Simulation summary

r2SCAN run on TiGaB in P-6m2, hexagonal, +1% biaxial strain in the (0001) plane finished: volume per atom = 12 A^3/atom
r²SCAN+U run on Cu8GeSi3O16 in P-4m2, tetragonal finished: volume per atom = 10 A^3/atom
r2SCAN run on V4Pd in Fmmm, at 12 GPa finished: volume per atom = 13 A^3/atom
r²SCAN+rVV10 run on Rb4U3O8(AsO4)2 in P21/m, monoclinic finished: volume per atom = 17 A^3/atom
HSE06+D3(BJ) run on Sn2S3Se in P-1, triclinic finished: volume per atom = 23 A^3/atom
r²SCAN+rVV10 run on RuBrCl6 in C2/c, monoclinic finished: volume per atom = 28 A^3/atom
r²SCAN+rVV10 run on C32H30Si2 in P-1 finished: volume per atom = 10 A^3/atom [measured: volume 10.18 Å³/atom (145 K, diffraction)]
r2SCAN run on Y2CuN in Cmcm, orthorhombic finished: volume per atom = 18 A^3/atom
r2SCAN run on NdMn2Si2 in I4/mmm, tetragonal finished: volume per atom = 18 A^3/atom [measured: volume 16.80 Å³/atom (diffraction)]
r²SCAN+U run on LiFeInF6 in P42nm finished: volume per atom = 12 A^3/atom
HISS run on SrCaZnAs2 in Cmc21 finished: volume per atom = 25 A^3/atom
r²SCAN+rVV10 run on V5Te8 in C2/m, monoclinic finished: volume per atom = 25 A^3/atom